First-principles data

CdZn2Se3 (P3m1), at 4.5 GPa
functional: LDA
lowest ω_opt(Γ) (< 0 if imaginary): 29.81 cm-1

Na3NO3Se (R3c)
functional: MACE-MPA-0 (machine-learned potential)
remark: without LO-TO splitting
maximum zone-center phonon frequency (no LO-TO splitting): 880 cm-1

ordered In0.4Ga0.6N (I-4m2), P = 2 GPa
functional: PBEsol
theoretical smallest direct gap: 0.506 eV
measured: In0.4Ga0.6N (alloy, P63mc): band gap = 2.05 eV (film, optical transmission)

sodium silver oxide NaAgO (I4/mmm)
functional: HSE06
net spin moment: 0.00 μB/atom

CrNaO16ReRu2Sr3 (P-4m2)
functional: r²SCAN
largest site-resolved magnetic moment: 0.79 Bohr magnetons
saturation magnetization: 0.00 T
energetic preference for ferromagnetism over the lowest-lying alternative ordering: -3 meV per magnetic atom

Ti2Ru3Sn (P4/mmm)
functional: r²SCAN
Ti 3d PDOS at E_F (states/eV/Ti atom): 0.37
Ru 4d PDOS at E_F (states/eV/Ru atom): 0.15
Sn 5s PDOS at E_F (states/eV/Sn atom): 0.008
Sn 5p PDOS at E_F (states/eV/Sn atom): 0.017

GeS4Se4V4 (F-43m)
functional: r²SCAN
saturation magnetization: 0.33 T
spin polarization ratio at the Fermi level: 69 %

triclinic O3W (P-1), S_O defect, on the 2i (0.22, 0.03, 1.01) site
functional: r2SCAN with HSE06 band edges
remark: further charges may be stable
(2+/0) transition level above the valence band: 2.33 eV
(2+/0) transition level below the conduction band: 0.64 eV

troilite (FeS) (P-62c)
functional: HSE06
theoretical direct gap E_g^dir: 2.36 eV
measured: band gap = 0.1 eV (p-type)

ZrTe2/PtS2 monolayer
functional: r2SCAN+rVV10 with HSE06 band edges
remark: this method failed a lab check: a barrier's change between two contacts, against spectra
n-type Schottky barrier height: 0.788 eV
p-type Schottky barrier height: 1.862 eV

silver iron scandium oxide Ag2FeScO4 (P-3m1)
functional: r2SCAN+U
maximum sphere-projected spin moment: 4.02 Bohr magnetons

Sc2ZrCo intermetallic (Cmcm)
functional: r²SCAN
density of states at the Fermi energy: 0.81 per eV per atom

Sr3Mg2Zn4 intermetallic (C2/m)
functional: r²SCAN
CIELAB lightness: 88
redness (a*): -4
CIE 1976 b* coordinate: 6
C* value in CIELAB color space: 7

cesium potassium tin fluoride CsKSnF4 (I4mm)
functional: r2SCAN+rVV10 shifted to the HSE06 gap
index of refraction at 589 nm for light polarized perpendicular to the c-axis: 1.66
refractive index n_c at 589 nm: 1.59

Ni9Sn2Te (P4/mmm)
functional: r²SCAN
d_NN(Ni–Ni): 2.60 angstrom
minimum nickel–tin bond distance d_min: 2.60 angstrom
minimum nickel–tellurium bond distance d_min: 2.61 angstrom

Hf5SSe9 (P1)
functional: HSE06+D3(BJ)
theoretical largest energy gap near the Fermi level: 1.181 eV
theoretical HOMO-LUMO gap: 1.181 eV

Al2N4OSiW (P3m1)
functional: r²SCAN
compression modulus: 120 GPa

chromium iron silicide Cr3Fe2Si2 (R3m)
functional: r²SCAN
net spin moment: 0.33 μB/atom

thallium manganese hafnium sulfide Tl2MnHf2S6 (C2/m)
functional: r²SCAN
hull distance: 0.0 meV/atom
cohesive energy (E_coh): 4.78 eV per atom
ρ: 6.20 g/cm^3
formation energy with SOC: -1.311 eV per atom

Cu2GaHoO7Sr2 (Ima2)
functional: r²SCAN
mean atomic volume: 12.8 Å3/atom

C8H14O4 (P1), -0.5% equibiaxial strain in (010)
functional: r2SCAN0
remark: doubtful: the cell may not be fully relaxed
theoretical band gap: 7.87 eV

melt-quenched amorphous 84HfO2–10.5La2O3–5.5SiO2 (mol%)
functional: r2SCAN+rVV10
remark: a learned potential made the glass
high-frequency dielectric constant: 4.28
static dielectric constant ε_0: 21.2

O4PSb (P21/m), Sn_Sb defect, in the growth limit that most favours this defect
functional: r2SCAN+rVV10 with HSE06 band edges
defect formation energy ΔH_D,q (q = 0, E_F = E_V): 1.37 eV
defect formation energy ΔH_D,q (q = -1, E_F = E_V): 3.34 eV

terbium manganese oxide TbMnO3 (Pnma)
functional: r2SCAN+U
one-dimensional r.m.s. amplitude of vibration of terbium atoms at 298 K: 0.066 angstrom
one-dimensional r.m.s. amplitude of vibration of manganese atoms at 298 K: 0.063 angstrom
one-dimensional r.m.s. amplitude of vibration of oxygen atoms at 298 K: 0.075 angstrom